| Crystal | Symmetry | Case | Method | Result | experimental value |
|---|---|---|---|---|---|
| MnHfSb2O8 | Cmmm, No. 65 | at 600 kelvin | r2SCAN+U | cubic anharmonic force as a percentage of the harmonic force at classical thermal displacements 19; percentage of the inverse lifetime of heat-carrying phonons due to four-phonon collisions 8; coherence contribution to lattice thermal conductivity in percent 6 | - |
| Fe2RhO6 | P4_2/mnm, No. 136 | - | HSE06 hybrid DFT | largest absolute integrated magnetization in any Fe atomic sphere 3.73 Bohr magnetons; largest absolute integrated magnetization in any Rh atomic sphere 0.78 Bohr magnetons | - |
| SrPt2S4 | P21/m | (010) surface, ending in half a plane of PtS2 over SrPtS2, PtS2 and SrPtS2 | r2SCAN meta-GGA | occupied surface-state energy relative to the VBM 0.31 eV; E_CBM − ESS (lowest unoccupied surface state) 0.25 eV; mean in-plane tensile surface stress 0.2 N/m | - |
| HgIn | R-3m, No. 166 | - | r2SCAN meta-GGA | bare plasma frequency ωpl 9.13 eV; RMS Fermi velocity 14.1 ×10⁵ m/s; ρλ 8.55 ×10⁻¹⁶ Ω m²; ωp,min 8.92 eV; maximum plasma frequency 9.54 eV; resistivity scaling figure of merit ρλ for the best axis 7.81 ×10⁻¹⁶ Ω m² | - |
| EuGa2Br8 | C2/m, No. 12 | - | r2SCAN+rVV10 | saturation magnetization 0.22 T | - |
| Ba3YRh2O9 | P-3m1, No. 164 | - | r2SCAN meta-GGA | Curie temperature TC 326 K; MFA critical temperature Tc 609 K; Weiss constant θ 609 K; spin-wave bandwidth 485 meV | - |
| K3B6O10Br | R3m, No. 160 | - | vdW-DF-cx | average volume per atom 13.1 Å3/atom | volume = 13.12 Å³/atom (296 K, diffraction) |
| (100)-oriented BaYNO surface | Pca2_1, No. 29 | 3.6 Å thick | HSE06 hybrid DFT | surface ionization potential 2.97 eV | - |